Calculated properties

Calculations on HgAg2SiSeS3 (Cm, monoclinic) with r²SCAN (remark: signs depend on the cell's orientation) yield an electronic term of the EO tensor element r11 of -3.19 pm/V, an electronic term of the EO tensor element r42 of 1.34 pm/V, an electronic term of the EO tensor element r13 of -1.80 pm/V, an electronic term of the EO tensor element r23 of 1.26 pm/V, an electronic term of the EO tensor element r51 of -2.05 pm/V and an electronic term of the EO tensor element r31 of -2.48 pm/V.
Calculations on Sn(100)/ZnGa2O4(001) with r²SCAN+rVV10 yield an interfacial separation of 2.08 Å.
Calculations on AlCuOSe (P4/nmm, tetragonal) with r²SCAN (remark: has imaginary modes; without LO-TO splitting) yield a highest Γ-point phonon frequency of 664 cm⁻¹.
Calculations on Fe24TeS47 (Pm, monoclinic) with HSEsol yield a calculated band-gap energy of 2.39 eV.
With r²SCAN+rVV10, we obtain for C10H12ClNO (P-1, triclinic) a ρ of 1.43 g/cm3.
Calculations on Hf3MnPd12 (P4/mmm) (+3% shear strain between [001] and [110]) with HISS yield an electronic DOS in a window of about ±0.4 eV centered on the Fermi energy of 0.169 states/eV per atom and a spin polarisation in the vicinity of the Fermi level of 0.56 %.
Calculations on Ga4BeIr5 (P4/mmm, tetragonal) with r²SCAN yield a main component V_zz of the EFG tensor at Be of 0.04 ×10²¹ V/m².
With r²SCAN, we obtain for Al5AuV6 (Immm, orthorhombic) a shear modulus G of 89.5 GPa, an elastic modulus of 217 GPa, a lateral contraction ratio ν of 0.21, a ρ of 5.98 g/cm3, a hydrostatic bulk modulus of 125 GPa and an A^U of 0.83.
Calculations on SrRh3Si2 (P6/mmm) with r²SCAN yield a shortest Rh–Si bond length of 2.42 Å and a shortest Sr–Si bond length of 3.30 Å.
Calculations on ZrPdNiGe (F-43m) with PBEsol yield a softest optical mode frequency at q = 0 (negative if unstable) of 72.28 cm⁻¹.
In the lab, Ni2In (P63/mmc) shows a volume of 12.97 Å³/atom (diffraction). With PBEsol, we obtain for hexagonal Ni2In (P63/mmc) an atomic volume of 13.4 Å³ per atom.
Calculations on C6H8O4 (P-1, triclinic) with r²SCAN+rVV10 yield a shortest C–H bond length of 1.08 Å and a shortest C–O bond length of 1.21 Å.
With r²SCAN+rVV10 with HSE06 band edges, we obtain for an aluminum-for-zinc substitution in ZnHgTe2 (P-4m2, tetragonal) an ε(+1/0) − E_v of 0.96 eV and an E_c − ε(+1/0) of 0.00 eV.
With MACE-MPA-0 (machine-learned potential), we obtain for InTl2ScCl6 (R3, rhombohedral) (+1.5% uniaxial strain parallel to [1-100]) a strain energy of 0.283 meV atom⁻¹ and a uniaxial stress (+ tensile, − compressive) of 0.178 GPa.
With r²SCAN, we obtain for NiNbZrP (P21/m, monoclinic) a reflectivity for light of wavelength 450 nm of 48 %, a reflectivity for light of wavelength 550 nm of 49 %, a reflectivity for light of wavelength 633 nm of 49 % and a reflectivity for light of wavelength 650 nm of 49 %.
Calculations on AlLa4Ge3 (Pmm2, orthorhombic) with r²SCAN yield a DOS at E_F of 0.53 per eV per atom.